DFT results

We ran r²SCAN on RbAu5 (P6/mmm) and found that its shear modulus is 27.3 GPa, its Young's modulus is 74.1 GPa, its Poisson ratio is 0.36, its density is 13.5 g/cm³, its hydrostatic bulk modulus is 79.2 GPa and its universal anisotropy index is 0.57. We ran r²SCAN+rVV10 on barium oxide (Pm-3n, No. 223) and found that its shear modulus is 6.0 GPa, its Young's modulus is 17.2 GPa, its Poisson ratio is 0.44, its density is 3.96 g/cm³, its hydrostatic bulk modulus is 45.0 GPa and its universal anisotropy index is 3.5. Experimentally, BaO (Fm-3m) has a shear modulus of 35.4 GPa and a bulk modulus of 74.06 GPa (298 K, isothermal). Experimentally, BaO (cubic, Fm-3m) has a density of 5.992 g/cm³ (single crystal, 298 K). Experimentally, BaO (rock salt, Fm-3m) has a Poisson's ratio of 0.297 (298 K, adiabatic, Hill average of single-crystal constants, ultrasonic pulse). We ran r²SCAN on NiErBC (P4/nmm, No. 129) and found that its shear modulus is 99.3 GPa, its Young's modulus is 251 GPa, its Poisson ratio is 0.26, its density is 8.82 g/cm³, its hydrostatic bulk modulus is 176 GPa and its universal anisotropy index is 0.24. We ran r²SCAN on Sn4Cu8Sr3 (P63mc, No. 186) and found that its shear modulus is 34.8 GPa, its Young's modulus is 89.1 GPa, its Poisson ratio is 0.28, its density is 7.03 g/cm³, its hydrostatic bulk modulus is 68.0 GPa and its universal anisotropy index is 0.01. When La6Sn3N2 (I4/mmm) is calculated with r²SCAN, the shear modulus is 28.6 GPa, the Young's modulus is 73.5 GPa, the Poisson ratio is 0.28, the density is 6.13 g/cm³, the hydrostatic bulk modulus is 56.5 GPa and the universal anisotropy index is 0.51. When hafnium nitride (P63/mmc, No. 194) is calculated with r²SCAN, the shear modulus is 171 GPa, the Young's modulus is 426 GPa, the Poisson ratio is 0.24, the density is 13.8 g/cm³, the hydrostatic bulk modulus is 278 GPa and the universal anisotropy index is 0.30. In the lab, HfN (Fm-3m) shows a Poisson's ratio of 0.28 (sound velocity) and a density of 13.8 g/cm³. In the lab, HfN (cubic, Fm-3m) shows a shear modulus of 202 GPa. In the lab, HfN (rock salt, Fm-3m) shows a Young's modulus of 498 GPa (orientation average from single-crystal elastic constants) and a bulk modulus of 306 GPa (from single-crystal elastic constants). When Cu2CoY8 (C2/m, No. 12) is calculated with r²SCAN, the shear modulus is 24.0 GPa, the Young's modulus is 62.4 GPa, the Poisson ratio is 0.30, the density is 5.24 g/cm³, the hydrostatic bulk modulus is 51.8 GPa and the universal anisotropy index is 0.68. We ran r²SCAN on BiSrO2I (Cmcm, No. 63) and found that its shear modulus is 23.0 GPa, its Young's modulus is 58.2 GPa, its Poisson ratio is 0.27, its density is 6.49 g/cm³, its hydrostatic bulk modulus is 37.3 GPa and its universal anisotropy index is 1.2. When Al9Mg2Sr3 (Immm, No. 71) is calculated with r²SCAN, the shear modulus is 35.1 GPa, the Young's modulus is 85.8 GPa, the Poisson ratio is 0.22, the density is 2.88 g/cm³, the hydrostatic bulk modulus is 51.2 GPa and the universal anisotropy index is 0.41. When C12H12N2O4 (P-1) is calculated with r²SCAN+rVV10, the shear modulus is 9.6 GPa, the Young's modulus is 24.8 GPa, the Poisson ratio is 0.30, the density is 1.53 g/cm³, the hydrostatic bulk modulus is 14.5 GPa and the universal anisotropy index is 7.7. When PtLa3Si3 (Imm2, No. 44) is calculated with r²SCAN, the shear modulus is 34.2 GPa, the Young's modulus is 89.0 GPa, the Poisson ratio is 0.30, the density is 6.74 g/cm³, the hydrostatic bulk modulus is 74.9 GPa and the universal anisotropy index is 0.26. We ran r²SCAN on ZrSc2YN4 (R3m, No. 160) and found that its shear modulus is 158 GPa, its Young's modulus is 380 GPa, its Poisson ratio is 0.20, its density is 5.50 g/cm³, its hydrostatic bulk modulus is 211 GPa and its universal anisotropy index is 0.00. We ran r²SCAN on CoCeSi (P4/nmm, No. 129) and found that its shear modulus is 40.8 GPa, its Young's modulus is 103 GPa, its Poisson ratio is 0.26, its density is 6.77 g/cm³, its hydrostatic bulk modulus is 71.8 GPa and its universal anisotropy index is 0.87. When MoInZnO4 (Imma, No. 74) is calculated with r²SCAN+U, the shear modulus is 58 GPa and the Young's modulus is 155 GPa. When GaRu5Zr4 (P4/mmm, No. 123) is calculated with r²SCAN, the shear modulus is 90.9 GPa, the Young's modulus is 236 GPa, the Poisson ratio is 0.30, the density is 9.41 g/cm³, the hydrostatic bulk modulus is 196 GPa and the universal anisotropy index is 0.40. We ran r²SCAN on Mn2Hf (P63/mmc, No. 194) and found that its shear modulus is 90.8 GPa, its Young's modulus is 205 GPa, its Poisson ratio is 0.13, its density is 10.1 g/cm³, its hydrostatic bulk modulus is 92.9 GPa and its universal anisotropy index is 0.01.